Simulation summary

According to PBEsol, indium monoantimonide (InSb) has a bulk modulus B_0 of 43 GPa. As measured, it has a bulk modulus of 48.1 GPa (single crystal, 0 K, ultrasonic pulses).
At the PBEsol level, rock-salt zinc monoxide (12 GPa) shows a bulk modulus B_0 of 244 GPa. As measured, ZnO (Fm-3m) has a bulk modulus of 202.5 GPa (powder, 300 K, high-pressure X-ray diffraction).
At the PBEsol level, WZrSi [P3m1, No. 156] shows a bulk modulus B_0 of 157 GPa.
According to PBEsol, ZrVGe2 [P4/mmm] has a bulk modulus B_0 of 116 GPa.
According to r2SCAN, Nb₄N₃H₂ [P3̄m1, No. 164] has a bulk modulus B_0 of 274 GPa.
At the r2SCAN level, V2MoSi6 [C222] shows a bulk modulus B_0 of 199 GPa.
According to SevenNet-l3i5 (machine-learned potential), TiWC [R3m, No. 160] (remark: doubtful: the cell is unstable against strain in DFT) has a bulk modulus B_0 of 215 GPa.
According to PBEsol, rutile osmium(IV) oxide has a bulk modulus B_0 of 314 GPa.
At the PBEsol level, AlBP₂ [R3m, No. 160] shows a bulk modulus B_0 of 108 GPa.
At the PET-OMAD-S (machine-learned potential) level, TaZr₂C₂N [P3̄m1, No. 164] shows a bulk modulus B_0 of 252 GPa.
According to r2SCAN+rVV10, BeLiN [R3m, No. 160] has a bulk modulus B_0 of 117 GPa.
At the PBEsol level, WC-type molybdenum monocarbide (10 GPa) shows a bulk modulus B_0 of 415 GPa.